DFT results

Ga₃Al₅P₇As (R3m), (0001) plane strained biaxially by -0.75% by HSE06 hybrid DFT → cell volume per atom 20 Å^3/atom
Al₄AsO₃ (I4/mmm) by HSE06 hybrid DFT → cell volume per atom 13 Å^3/atom
SiO2 (R32) by SevenNet-0 (machine-learned potential) → cell volume per atom 16 Å^3/atom [lab value: SiO2 (P3121): volume = 12.58 Å³/atom (diffraction)]
TlAgPu₂Br₈ (P2/m) by r²SCAN+rVV10 → cell volume per atom 34 Å^3/atom
Sc₅NiRh₄ (P4/mmm) by r2SCAN meta-GGA → cell volume per atom 16 Å^3/atom
Ba₇Ta₂Nb₄O₂₁ (R3̄m) by r2SCAN meta-GGA → cell volume per atom 14 Å^3/atom
Cr₂Ti₃Hf₂N₇ (R3m) by DFT (PBEsol) → cell volume per atom 10 Å^3/atom
CoInCl6 (C2) by r²SCAN+U+rVV10 → cell volume per atom 23 Å^3/atom